Q: What does r2SCAN+rVV10 with HSE06 band edges give for the Fm-3m ZrB12(100)/P4/nmm SnO(001) contact (remark: this method failed a lab check: a barrier's change between two metals on one substrate)?
A: The n-type Schottky barrier height is -0.11 eV and the p-type Schottky barrier height is 0.35 eV.

Q: What does DFT-r2SCAN give for Y2Zn2In3 [Cmcm]?
A: The real part ε_1 of the complex permittivity for 633 nm light is 3.1 and the absorptive part ε_2 of the complex permittivity for 633 nm light is 29.

Q: What does DFT-r2SCAN give for Y3Cu4Ge4 [Immm]?
A: The E_form is -0.7 eV per atom.

Task: estimate the DFT-r2SCAN result for Cr3Se2S2 [C2/m, no. 12].
Answer: E_form -0.9 eV per atom

Task: estimate the r2SCAN+D3 result for Ga6Ge32Sb13Se49 glass (remark: a learned potential made the glass).
Answer: energy of formation -0.173 eV per atom

Q: What does HSE06 with spin–orbit coupling give for Sn3TeSeS [P21/m]?
A: The intrinsic carrier conc. (T = 300 K) is 2.4e+14 per cm³, the intrinsic carrier conc. (T = 600 K) is 1.5e+17 per cm³ and the intrinsic carrier conc. (T = 900 K) is 1.8e+18 per cm³.

Q: What does DFT-r2SCAN give for Ca3GeSi2O9 [P-1]?
A: The closest Si–O contact distance is 1.60 Å, the closest Ge–O contact distance is 1.70 Å and the closest Ca–O contact distance is 2.28 Å.

Q: What does r2SCAN with HSE06 band edges give for a N_O center in Ba2Nb2O7 [Cmc2_1, no. 36] (Wyckoff site 4a, x = 0, y = 0.15, z = 0.98)?
A: The full width at half maximum of the emission band at 300 K for electron capture at charge 0 is 0.71 eV.

Task: estimate the r2SCAN with HSE06 band edges result for an O_i center in X1-lanthanum oxyorthosilicate (at the allowed chemical potentials that minimize its formation energy).
Answer: ΔE_f(q = 0) with the Fermi energy at the VBM 1.87 eV, ΔE_f(q = -1) with the Fermi energy at the VBM 5.04 eV and ΔE_f(q = -2) with the Fermi energy at the VBM 7.83 eV

Experiment gives CdSe (wurtzite, P63mc) a thermal conductivity of 6.2 W/(m K) (single crystal).
Q: What does Boltzmann equation in r2SCAN+rVV10 give for zinc-blende cadmium selenide (temperature: 300)?
A: The mean phonon thermal conductivity κ_ph at 300 K calculated using r2SCAN with van der Waals corrections is 7.08 W m⁻¹ K⁻¹, the κ_lat along the lowest-conductivity axis (T = 300 K, BTE, r²SCAN) is 7.08 W m⁻¹ K⁻¹, the max/min LTC anisotropy at 300 K (DFT-r2SCAN + BTE) is 1.00, the average frequency-normalised phonon linewidth at 300 K (Boltzmann transport, r2SCAN) is 2.58 % and the r2SCAN BTE coherent share of κ_lat at 300 K is 1.73 %.

Task: estimate the DFT-r2SCAN result for platinum manganese [Pmma, no. 51].
Answer: cell parameter a 4.478 Å, b-axis length 2.834 Å, unit-cell parameter c 4.670 Å, crystallographic density D_x 14.01 g/cm3 and mean nearest-neighbour distance 2.699 Å

Measurements on Li2O2 (P63/mmc) find an optical gap of 3.0 eV (powder, 295 K, UV/Vis diffuse reflectance).
Task: estimate the DFT-HSE06 result for lithium peroxide [P-62m, no. 189].
Answer: calculated direct band gap 5.20 eV and calculated SOC-corrected band gap 4.22 eV